Simulation summary

Compound  Space group  Method  Result  experimental value
orthorhombic Sr3SbAs  Pmmn  r²SCAN+rVV10  G 22.1 GPa; Young modulus 55.0 GPa; Poisson coefficient 0.25; calculated density 4.34 g/cm³; B 35.6 GPa; elastic anisotropy index Aᵁ 0.26  -
Pb3Sb4O9  R3  r2SCAN meta-GGA  G 8 GPa; Young modulus 21 GPa  -
hexagonal Ga2Mo2C  P63/mmc  r2SCAN meta-GGA  G 94 GPa; Young modulus 237 GPa  -
orthorhombic CuCsSe4  P212121  r²SCAN+rVV10  G 12.1 GPa; Young modulus 30.0 GPa; Poisson coefficient 0.24; calculated density 4.95 g/cm³; B 17.5 GPa; elastic anisotropy index Aᵁ 1.5  -
monoclinic CuSc3Si3  C2/m  r2SCAN meta-GGA  G 76.9 GPa; Young modulus 188 GPa; Poisson coefficient 0.22; calculated density 3.95 g/cm³; B 112 GPa; elastic anisotropy index Aᵁ 0.08  -
tetragonal InZn3Ti4  P4/mmm  r2SCAN meta-GGA  G 69.6 GPa; Young modulus 173 GPa; Poisson coefficient 0.24; calculated density 6.38 g/cm³; B 111 GPa; elastic anisotropy index Aᵁ 0.80  -
C14 Laves phase KAu2  P63/mmc  r2SCAN meta-GGA  G 25.0 GPa; Young modulus 66.1 GPa; Poisson coefficient 0.32; calculated density 10.5 g/cm³; B 61.8 GPa; elastic anisotropy index Aᵁ 0.16  -
monoclinic In2AuPd8  C2/m  r2SCAN meta-GGA  G 47.1 GPa; Young modulus 129 GPa; Poisson coefficient 0.37; calculated density 12.1 g/cm³; B 159 GPa; elastic anisotropy index Aᵁ 1.0  -
SrNi3As2  C2/m  r2SCAN meta-GGA  G 32.4 GPa; Young modulus 85.6 GPa; Poisson coefficient 0.32; calculated density 6.91 g/cm³; B 79.7 GPa; elastic anisotropy index Aᵁ 2.4  -
orthorhombic WVB2  Amm2  r2SCAN meta-GGA  G 233 GPa; Young modulus 565 GPa; Poisson coefficient 0.21; calculated density 11 g/cm³; B 326 GPa; elastic anisotropy index Aᵁ 0.08  -
tetragonal Pd6FeMg  P4/mmm  r2SCAN meta-GGA  G 52.6 GPa; Young modulus 142 GPa; Poisson coefficient 0.35; calculated density 10.1 g/cm³; B 161 GPa; elastic anisotropy index Aᵁ 1.5  -
tetragonal Rh2CaGeP  I4mm  r2SCAN meta-GGA  G 67.1 GPa; Young modulus 170 GPa; Poisson coefficient 0.27; calculated density 6.93 g/cm³; B 122 GPa; elastic anisotropy index Aᵁ 0.29  -
CeMg2Rh3  P-3m1  r2SCAN meta-GGA  G 37 GPa; Young modulus 102 GPa  -
triclinic Sm(NH2SO3)3·2H2O  P-1  r²SCAN+rVV10  G 17.8 GPa; Young modulus 44.8 GPa; Poisson coefficient 0.26; calculated density 2.86 g/cm³; B 28.1 GPa; elastic anisotropy index Aᵁ 1.1  -
LiGaSeS  Cc  r2SCAN meta-GGA  G 21.8 GPa; Young modulus 56.1 GPa; Poisson coefficient 0.29; calculated density 3.61 g/cm³; B 43.6 GPa; elastic anisotropy index Aᵁ 1.2  -
tetragonal Cu2Pd5Te  I4/mmm  r2SCAN meta-GGA  G 45.7 GPa; Young modulus 125 GPa; Poisson coefficient 0.37; calculated density 10.9 g/cm³; B 159 GPa; elastic anisotropy index Aᵁ 0.83  -
rhombohedral MnV3Ti2  R-3m  r2SCAN meta-GGA  G 55.1 GPa; Young modulus 150 GPa; Poisson coefficient 0.36; calculated density 5.94 g/cm³; B 178 GPa; elastic anisotropy index Aᵁ 0.27  -
PuAs  Fm-3m  r²SCAN+rVV10  G 46.7 GPa; Young modulus 114 GPa; Poisson coefficient 0.22; calculated density 10.2 g/cm³; B 68.1 GPa; elastic anisotropy index Aᵁ 1.5  density = 10.39 g/cm³ (NaCl type, X-ray density, X-ray diffraction), bulk modulus = 69 GPa
hexagonal vanadium diboride  -  r2SCAN meta-GGA  G 257 GPa; Young modulus 597 GPa  Young's modulus = 510 GPa
triclinic C26H29HgNO3  P1  r²SCAN+rVV10  G 5.4 GPa; Young modulus 14.0 GPa; Poisson coefficient 0.29; calculated density 1.88 g/cm³; B 10.6 GPa; elastic anisotropy index Aᵁ 3.6  -
cubic Mg6GeO8  Fm-3m  r2SCAN meta-GGA  G 113 GPa; Young modulus 272 GPa; Poisson coefficient 0.20; calculated density 3.90 g/cm³; B 151 GPa; elastic anisotropy index Aᵁ 0.15  -
tetragonal Zn3Pt12Nb  P4/mmm  r2SCAN meta-GGA  G 87.1 GPa; Young modulus 233 GPa; Poisson coefficient 0.34; calculated density 18.2 g/cm³; B 242 GPa; elastic anisotropy index Aᵁ 0.40  -
rhombohedral SnSb2Te4  R-3m  r²SCAN+rVV10  G 22.7 GPa; Young modulus 55.4 GPa; Poisson coefficient 0.22; calculated density 6.37 g/cm³; B 31.0 GPa; elastic anisotropy index Aᵁ 1.8  density = 6.493 g/cm³ (trigonal, calculated from lattice parameters), bulk modulus = 31.6 GPa (300 K, high-pressure powder XRD)
LaAg3Al2  Cmmm  r2SCAN meta-GGA  G 44.7 GPa; Young modulus 115 GPa; Poisson coefficient 0.29; calculated density 7.09 g/cm³; B 90.2 GPa; elastic anisotropy index Aᵁ 0.11  -
orthorhombic Zn6Mg2Sr  Immm  r2SCAN meta-GGA  G 18.1 GPa; Young modulus 47.3 GPa; Poisson coefficient 0.31; calculated density 4.80 g/cm³; B 32.7 GPa; elastic anisotropy index Aᵁ 5.9  -
cubic In27AsP26  F-43m  r²SCAN+rVV10  G 34 GPa; Young modulus 87 GPa  -
monoclinic Rh4Mg7La3  C2/m  r2SCAN meta-GGA  G 23.3 GPa; Young modulus 62.5 GPa; Poisson coefficient 0.34; calculated density 5.46 g/cm³; B 65.8 GPa; elastic anisotropy index Aᵁ 0.90  -
NaCaGaNF  P4/nmm  r2SCAN meta-GGA  G 47 GPa; Young modulus 115 GPa  -
orthorhombic NiSeO4 (nickel(II) selenate)  Cmcm  r²SCAN+U  G 49.4 GPa; Young modulus 124 GPa; Poisson coefficient 0.25; calculated density 4.77 g/cm³; B 77.8 GPa; elastic anisotropy index Aᵁ 0.53  density = 4.808 g/cm³ (NiSO4 type, 298 K, X-ray density, X-ray powder diffraction)
tetragonal Zn2ZrHf3  P4/mmm  r2SCAN meta-GGA  G 52.9 GPa; Young modulus 137 GPa; Poisson coefficient 0.30; calculated density 10.7 g/cm³; B 114 GPa; elastic anisotropy index Aᵁ 2.1  -
tetragonal GaPd3  I4/mcm  r2SCAN meta-GGA  G 42.5 GPa; Young modulus 118 GPa; Poisson coefficient 0.38; calculated density 11 g/cm³; B 169 GPa; elastic anisotropy index Aᵁ 1.2  -
rhombohedral Fe15Mn2Sm2  R-3m  r2SCAN meta-GGA  G 48 GPa  -